Rb2TiCl2I4 (C2/m) by GGA-PBEsol (remark: without LO-TO splitting) => highest Γ-point phonon frequency 349 cm^-1
Sb(SO4)(OH)·H2O (P21/c) by r²SCAN+rVV10 => calculated bandgap energy 5.08 eV
La2CoRhSi4 (Amm2) by r²SCAN => relative change in magnetic moment per unit volumetric strain, (dM/M)/(dV/V) 2.23, incompressibility K 110 GPa
NaMnSb (P4/nmm), at 300 kelvin by r²SCAN => lattice thermal conductivity along the a axis within a single 100 nm grain 2.8 W/(m·K), single-grain lattice thermal conductivity κ_l (b axis, 100 nm grain) 2.8 W/(m·K), κ_L along c in a single 100 nm grain 1.1 W/(m·K)
KPd2O3 (R-3m) by r²SCAN => C11 150 GPa, C12 58.6 GPa, C13 34.6 GPa, C33 98.5 GPa, C44 17.6 GPa, C14 3.0 GPa
NdMnGe (P4/nmm) by r²SCAN => largest local spin moment inside an atomic sphere, neglecting 4f moments 3.90 μ_B
ZrAu2 (I4/mmm) by LDA (VWN) => density of states N(E) averaged over approximately E_F ± 0.2 eV 0.547 states/eV per atom, Fermi-surface average of v_F 2.524 10⁵ m/s
V2Co2Zn (P4/mbm) by r²SCAN => V 3d partial density of states at the Fermi level per eV per V atom 0.66, Co 3d partial density of states at the Fermi level per eV per Co atom 0.41, Zn 3d partial density of states at the Fermi level per eV per Zn atom 0.011
αII-oxovanadium(V) phosphate by r²SCAN+rVV10 => V/N 10.9 Å3/atom; vs measured: VO(PO4) (Pnma): volume = 11.87 Å³/atom (diffraction)
4H-carborundum, Li-on-C substitution, at (0, 0, 0.19) on Wyckoff site 2a, growth optimized to form this defect by r²SCAN with HSE06 band edges (remark: further charges may be stable) => formation energy (charge +3, Fermi level at VBM) 1.39 eV, formation energy (charge +2, Fermi level at VBM) 2.73 eV, formation energy (charge +1, Fermi level at VBM) 4.34 eV, formation energy (charge 0, Fermi level at VBM) 6.43 eV, formation energy (charge -1, Fermi level at VBM) 8.70 eV, formation energy (charge -2, Fermi level at VBM) 12.45 eV
La8Ir3Te4S (R-3m) by r²SCAN+rVV10 => density of states at the Fermi energy including spin-orbit interaction 0.75 per eV per atom
RbAgO2 (Cmcm), (100) surface, 9.3 Å film by HSE06 => calculated bandgap energy 2.43 eV
CaNi2GeAs (I4mm) by r²SCAN => average imaginary part of the interband relative permittivity (800–2500 nm) 20
Mg2Au3In (P4/mmm) by r²SCAN => real part of the dielectric function at 633 nm -29, imaginary part of the dielectric function at 633 nm 16
CaAgZn11 (C2/m) by r²SCAN => C_abs/V of a small sphere in water (400–700 nm) 10 μm²/μm³, C_abs/V of a small sphere in water (700–1350 nm) 2.7 μm²/μm³
RbZn(HSeO3)2Cl (P2/c), at 300 kelvin by r²SCAN => lattice thermal conductivity along the a axis 1.3 W/(m·K), lattice thermal conductivity along the c axis 1.6 W/(m·K)